First-principles data

Task: estimate the r2SCAN+rVV10 with HSE06 band edges result for a hydrogen interstitial (H_i) in α-vanadium(V) oxide.
Answer: no-phonon line energy for hole trapping by the defect in charge state 0 2.45 eV, Franck–Condon shift for hole capture at charge 0 0.31 eV, peak photon energy emitted if hole capture by the 0 charge state is radiative 2.15 eV and PL FWHM (300 K, hole capture, initial charge 0) 0.40 eV

Task: estimate the DFT-r2SCAN result for Sc3GaO4 [P3].
Answer: magnetic moment per atom 0.00 μ_B/atom

Task: estimate the r2SCAN with HSE06 band edges result for germanium on the antimony site (Ge_Sb) in MgTa2Ir3Sb3 [Cc] (under growth conditions most conducive to the defect, on the 4a site at (0.25, 0.25, 0.26)).
Answer: energy of formation for net charge 0 with the electron chemical potential at the VBM 0.84 eV and energy of formation for net charge -1 with the electron chemical potential at the VBM 0.89 eV

Q: What does DFT-r2SCAN give for TaRu3 [I4/mmm]?
A: The phonon cutoff energy is 29 meV.

Task: estimate the DFT-PBEsol result for Pb4Sn3S7 [Imm2] (uniaxial strain ∥ [100]: -4.5%).
Answer: elastic strain energy 9.754 meV per atom and uniaxial stress (+ tensile, − compressive) -2.695 GPa

Task: estimate the DFT-r2SCAN result for LiSc4Al3 [R-3m].
Answer: V/N 19.6 A^3/atom

Task: estimate the DFT-r2SCAN result for Y2Ni3AgSn4 [P-4m2].
Answer: ρλ figure of merit along the worst transport axis 19.0 ×10⁻¹⁶ Ω m²

Task: estimate the DFT-r2SCAN result for CuAu-I GaAlAs2.
Answer: magnetic moment per atom 0.00 μ_B/atom

Task: estimate the DFT-r2SCAN result for Cs2Cd2SPo2 [C2/m].
Answer: hole eff. mass (directional harmonic avg.) 0.442 mₑ

Q: What does DFT-HSE06 give for YAsS [Pnma]?
A: The computed VBM–CBM gap is 0.00 eV.

Task: estimate the PET-OMAD-S (machine-learned potential) result for GaAl3As3P [R3m].
Answer: V/N 22.2 A^3/atom

Q: What does DFT-r2SCAN give for Sr2CaGa2 [R-3m]?
A: The bare intraband plasma frequency ħω_p is 2.40 eV, the lowest of the three principal unscreened plasma energies is 1.95 eV, the energy of the lowest plasmon mode is 3.40 eV, the photon-energy span of the clear window above the plasmon is 0.00 eV, the Q_LSP (−ε′/ε″) at 633 nm is 0.14 and the solar-weighted absorptance of an optically thick sample is 48 %.

Task: estimate the r2SCAN+rVV10 result for CsCl-type HfCo.
Answer: formation energy -0.42 eV atom⁻¹
In the lab, HfCo (Pm-3m) shows a formation enthalpy of -85.7 kJ/mol, or -0.444 eV per atom (by direct synthesis calorimetry).

Task: estimate the DFT-HSE06 result for bismuth on the copper site (Bi_Cu) in CuAu-type copper indium sulfide (1 in every 8 substituted).
Answer: computed maximum gap around the Fermi energy 0.744 eV and computed energy of the lowest unoccupied state relative to the highest occupied state 0.744 eV
In experiments on undoped CuInS2 (chalcopyrite, I-42d), the band gap is 1.54 eV (298 K).

Q: What does r2SCAN+rVV10 with HSE06 band edges give for the SrTiO3 (100) (Pm-3m)/TiO2 (112) (I41/amd) heterojunction?
A: The valence band offset ΔEv (positive if lower in TiO2) is 2.08 eV and the conduction band offset ΔEc (positive if lower in TiO2) is 1.83 eV.
In experiments on the interface of SrTiO3 with TiO2 (anatase), the valence band offset is 0.2 eV (TiO2's edge is the higher).

Task: estimate the HSE03 result for a neutral nitrogen interstitial (N_i) in Y6BiSe5 [C2/m] (36-atom host supercell).
Answer: N(E) within ~0.4 eV of EF 0.369 states/eV per atom

Task: estimate the CCSD(T) embedded in RPA+ result for interstitial vanadium diffusion in InP (indium phosphide) (q = +2, unpaired electrons: 3).
Answer: migration energy for three-dimensional diffusion 1.00 eV

Task: estimate the DFT-PBEsol result for a (110) surface slab of TiCo2Si (thickness ~8 Å, Ni replacing the outermost Co atoms).
Answer: computed VBM–CBM gap 0.00 eV

Task: estimate the r2SCAN+rVV10 result for Ag2ScTe3 [C2/m].
Answer: plasma energy ħω_p 2.38 eV, RMS Fermi velocity 3.84 ×10⁵ m/s, ρλ 34.4 ×10⁻¹⁶ Ω m², min. plasma freq. 1.67 eV, maximum plasma frequency 3.32 eV and resistivity scaling figure of merit ρλ for the best axis 17.9 ×10⁻¹⁶ Ω m²

Q: What does DFT (LDA) give for TaIr [Pmma]?
A: The N(E) within ~0.4 eV of EF is 0.775 states/eV per atom.

Q: What does DFT-r2SCAN give for ZnGaAlSe4 [I-4] (at 600 K)?
A: The κph ∥ a is 3.5 W/(m K), the phonon thermal conductivity along b is 3.5 W/(m K) and the κph ∥ c is 5.0 W/(m K).

Task: estimate the DFT-r2SCAN result for Ba3Ge2B6O16 [P-1] (at 600 kelvin).
Answer: frequency below which phonons contribute 50% of κL in 100 nm grains 73 1/cm and frequency below which phonons contribute 90% of κL in 100 nm grains 379 1/cm

Task: estimate the DFT-r2SCAN result for HfPd7Sb2 [I4/mmm].
Answer: closest Pd–Sb contact distance 2.69 Å, closest Hf–Pd contact distance 2.80 Å and nearest-neighbour spacing d(Pd–Pd) 2.80 Å

Task: estimate the r2SCAN+rVV10 result for AgAu3S2 [R-3m].
Answer: zz component of the Ag electric-field-gradient tensor in its principal axis system -15.2 ×10²¹ V/m², EFG asymmetry parameter η at the Ag site 0.00, zz component of the S electric-field-gradient tensor in its principal axis system 1.87 ×10²¹ V/m², EFG asymmetry parameter η at the S site 0.00, S quadrupolar coupling magnitude 3.13 MHz and highest-frequency S NQR line 1.57 MHz

Q: What does DFT-r2SCAN give for K3Tl3CdF8 [R-3m]?
A: The mean Bader atomic volume of potassium is 19.4 Å³, the mean Bader atomic volume of thallium is 29.3 Å³, the mean Bader atomic volume of cadmium is 14.4 Å³ and the mean Bader atomic volume of fluorine is 16.3 Å³.

Q: What does r2SCAN+rVV10 give for NaPb2BiSe4 [P2/m]?
A: The computed direct band gap is 0.34 eV and the computed band gap with SOC is 0.00 eV.

Task: estimate the DFT-r2SCAN result for NiRh3Pt4 [I4/mmm].
Answer: bulk modulus K 250 GPa

Q: What does DFT-r2SCAN give for Zr5Al3N [P63/mcm]?
A: The averaged Zr self-IFC is 155 N/m, the averaged Al self-IFC is 116 N/m and the averaged N self-IFC is 157 N/m.

Task: estimate the r2SCAN+rVV10 result for Al2Se3 (aluminum selenide) [Cc] (at 300 kelvin).
Answer: 3rd-order/2nd-order force ratio in percent for thermal displacements with classical statistics 17, four-phonon scattering as a percentage of all scattering of heat-carrying phonons 9 and percent of lattice heat conduction due to interband phonon tunneling 2

Task: estimate the N12 result for Pd2PtCu [P4/mmm] (at the lattice parameters of Pd2PtAu).
Answer: lowest zone-centre optic mode frequency (negative when imaginary) 92.96 1/cm

Q: What does DFT-r2SCAN give for LaPt [Cmcm]?
A: The bare intraband plasma frequency ħω_p is 5.31 eV, the lowest of the three principal unscreened plasma energies is 4.58 eV, the energy of the lowest plasmon mode is 11.22 eV, the solar-weighted absorptance of an optically thick sample is 47 %, the daylight transmittance of a 10 nm film is 32 % and the hyperbolic bandwidth is 0.00 eV.

Task: estimate the r2SCAN+rVV10 result for NaTlIBr [R3m].
Answer: Br quadrupolar coupling magnitude 2.87 MHz and highest-frequency Br NQR line 1.44 MHz